First-principles data

Crystal, Symmetry, Case, Functional, Remark, Result, measured
FeRhIrAl, F-43m, -, r²SCAN, "metallic, and in good metals electrons carry most of the heat", B/G 2.66; longitudinal elastic wave velocity (v_l) 5.43 km/s; v_t 2.72 km/s; mean sound velocity v_m 3.05 km/s; Debye temperature 382 K; minimum lattice thermal conductivity 1.1 W/m-K, -
orthorhombic BaN4ZnZr2, Cmcm, electrons, HSE06 + spin-orbit coupling, -, max. power factor/τ (T = 300 K) 3.5 ×10¹⁰ W/(m K² s); max. power factor/τ (T = 600 K) 10 ×10¹⁰ W/(m K² s); max. power factor/τ (T = 900 K) 18 ×10¹⁰ W/(m K² s), -
(100) cubic K2O3Sn2 surface, -, -, r2SCAN+rVV10, -, surface energy 0.69 J/m², -
hexagonal Co3Mg2O8, P6_3mc, at T = 300 K, r2SCAN+U, -, cubic-to-harmonic force ratio in percent at classical thermal displacements 13; % of heat-carrying phonon scattering from 4ph processes 2; Wigner coherence term as a percentage of total κ_L 2, -
triclinic Li3S6ScTi2, P-1, -, r²SCAN, -, hull distance 21 meV per atom; cohesive energy E_c 4.73 eV per atom; crystal density 2.91 g/cm³, -
rhombohedral Co2NiV, R-3m, -, r²SCAN, -, magnetization 0.30 T; spin polarization at E_F -37 %, -
Hf4ZnN2, Cmcm, -, r²SCAN, -, ΔE_f -1.24 eV per atom, -
tetragonal Ba4O10Ti3, I4/mmm, -, HSE06, -, calculated bandgap energy 3.23 eV, -
cubic Laves phase Al2Ce, -, -, r²SCAN, -, cerium 5d density of states at the Fermi energy per eV per cerium atom 0.75; cerium 4f density of states at the Fermi energy per eV per cerium atom 1.48; aluminum 3p density of states at the Fermi energy per eV per aluminum atom 0.29, -
cubic AsMnRu2, Fm-3m, -, r²SCAN, -, bare intraband plasma frequency ħω_p 4.29 eV; energy of the lowest-lying plasmon 20.71 eV; total solar absorptance of an opaque surface 47 %; visible light transmission (VLT) through a 10 nm film 20 %; average interband ε₂ between 800 and 2500 nm 22, -
L10 FePt, -, -, r²SCAN, -, magnetic moment 1.78 μB/atom, net moment 1.7 μB/atom
orthorhombic Ge2Si, Cmcm, temperature: 300, "Boltzmann equation in PET-MAD, on a structure that the potential relaxed and DFT didn't", -, "mean LTC at room temperature (phonon Boltzmann equation, machine-learned force field) 31.61 W/m-K; largest principal value of the lattice thermal conductivity tensor at room temperature (machine learning interatomic potential, phonon BTE) 42.38 W/m-K; lowest directional lattice thermal conductivity at room temperature from the Boltzmann transport equation with a machine-learning interatomic potential 20.79 W/m-K; κ_L,max/κ_L,min at room temperature (MLIP, BTE) 2.04; isotropic average of κ_l at room temperature in the absence of isotopic disorder (MLFF-based Boltzmann transport calculation) 35.47 W/m-K; average phonon linewidth-to-frequency ratio at room temperature from the Boltzmann transport equation with a machine-learned interatomic potential 0.46 %", -
tetragonal ordered Zr2.5Ti0.5Zn2, P4/mmm, -, r²SCAN, -, density of states at the Fermi level 0.56 per eV per atom, -
rhombohedral Ba2O6RhTe, R-3m, holes, r2SCAN + spin-orbit coupling, "The undoped crystal's own electrons and holes change the coefficient by 10 μV/K or more up to 10¹⁸ per cm³ at 900 K, and the second set's often at heavier doping and lower temperature too. Those values hang on the gap, and on giving electrons and holes the same relaxation time. r2SCAN usually makes a gap too narrow. HSE06 gives these bands a gap of 1.47 eV", thermoelectric power at 600 K and a carrier density of 1e+18 cm⁻³ 500 μV K⁻¹; thermoelectric power at 600 K and a carrier density of 1e+19 cm⁻³ 306 μV K⁻¹; thermoelectric power at 600 K and a carrier density of 1e+20 cm⁻³ 128 μV K⁻¹, -
Ti2ZrS3Se3, P3m1, at 2 GPa, optB88-vdW, -, electronic density of states near the Fermi level (within about 0.2 eV) 0.212 states/eV per atom, -
RbNa2UCl6, R3, -, r2SCAN+U shifted to the HSE06 gap, -, static index of refraction (electronic only) 1.65; electronic dielectric constant 2.74; refractive index at 589 nm 1.69; birefringence Δn at long wavelengths 0.004; 589 nm birefringence 0.005; Abbe coefficient 24, -